DFT results

TiAl2Ru3 (P4/mmm) by PET-OMAD-S (machine-learned potential) → wavenumber of the lowest-lying optical phonon at the Brillouin zone centre (negative if imaginary) 119.2 cm^-1
BeMgZnTe3 (P3m1) by PBEsol → V/N 27.6 Å³/atom
In2 Pd1 Rh1 (#225) by r²SCAN → density ρ 10.76 g/cc, energy relative to competing phases 31 meV atom⁻¹, E_coh 4.10 eV per atom, total DOS at the Fermi energy 0.49 per eV per atom
B2 Pd1 Pu1 (#62) by PBE → formation enthalpy -0.32 eV per atom
BaCu2Se2 (I4/mmm), on the lattice of BaCu2S2 by PBE0 → calculated minimum direct band gap 1.570 eV; vs experimental value: unstrained BaCu2Se2 (Pnma): band gap = 1.63 eV (diffuse reflectance)
As2 Ba2 Cs3 I1 (#129) by PBE → formation enthalpy -0.94 eV per atom
MnAu4 (I4/m) by PBE → density ρ 16.18 g/cc, energy relative to competing phases -16 meV atom⁻¹, E_coh 3.29 eV per atom, total DOS at the Fermi energy 0.33 per eV per atom; vs experimental value: density = 16.7 g/cm³ (ordered tetragonal)
Ruddlesden–Popper K2NiF4 by revPBE → largest local magnetic moment (spin contribution) 1.554 μ_B; vs experimental value: ordered moment = 2 μB (K2NiF4 type, for Ni)
Cd3 Li4 P4 Zn1 (#215) by r²SCAN → V/N 18.0 Å³/atom
rock-salt PbTe (Fm-3m), at 2 GPa by PET-OMAD-S (machine-learned potential) → V/N 32.1 Å³/atom; vs experimental value: PbTe (Fm-3m) at ambient pressure: volume = 29.18 Å³/atom (diffraction)
orthorhombic perovskite BaPbO3 by PBE → density ρ 7.94 g/cc, energy relative to competing phases -37 meV atom⁻¹, E_coh 4.52 eV per atom; vs experimental value: BaPbO3 (perovskite, Pm-3m): density = 8.3 g/cm³
zeta-Nb4C3 by r²SCAN → net magnetic moment μ 0.00 μ_B/atom